Simulation summary

At the SG4 level, Bi substituting for As in BaHfAs2O8 (P-3) (1 in 6) shows a calculated largest Eg near the Fermi energy of 2.117 eV and a calculated occupied-unoccupied gap of 1.872 eV.

At the rMS-RPBEl level, Na2BiSbTe4 (P2/m) shows a calculated largest Eg near the Fermi energy of 0.946 eV and a calculated occupied-unoccupied gap of 0.946 eV.

Experimentally, Ga4InN5 (alloy, P63mc) has a band gap of 2.66 eV (film, 45 nm, band-edge photoluminescence peak). At the LDA level, silicon substituting for gallium (site 3 of 4) in monoclinic Ga4InN5 (Cm, monoclinic) (1 in 12) shows a calculated largest Eg near the Fermi energy of 1.141 eV and a calculated occupied-unoccupied gap of 0.000 eV.

At the HSEsol level, aluminum substituting for gallium (site 3 of 3) in monoclinic Ga3Cu4ScO8 (P2/m, monoclinic) (1 in 6) shows a calculated largest Eg near the Fermi energy of 2.664 eV and a calculated occupied-unoccupied gap of 2.664 eV.

According to HSE06, a neutral zinc antisite on the calcium site in orthorhombic ZnCaBaSb2 (Cmc21, orthorhombic) (30-atom cell) has a calculated largest Eg near the Fermi energy of 0.523 eV and a calculated occupied-unoccupied gap of 0.523 eV.

According to HSE06+D3(BJ), trigonal Pt2Sn2S5Se3 (P3m1, trigonal) has a calculated largest Eg near the Fermi energy of 0.861 eV and a calculated occupied-unoccupied gap of 0.861 eV.

According to HSE06, Bi substituting for Sb in Ba2Sr2Sb2O (I4/mmm) (1 in 10) has a calculated largest Eg near the Fermi energy of 1.126 eV and a calculated occupied-unoccupied gap of 1.126 eV.

At the DD-r2SCANH level, rhombohedral TaLi7O6 (R3, rhombohedral) shows a calculated largest Eg near the Fermi energy of 7.827 eV and a calculated occupied-unoccupied gap of 7.827 eV.

At the LDA level, a neutral carbon monovacancy (site 1 of 3) in a sheet of CuB2C8N8 (19-atom cell) (remark: doubtful) shows a calculated largest Eg near the Fermi energy of 1.600 eV.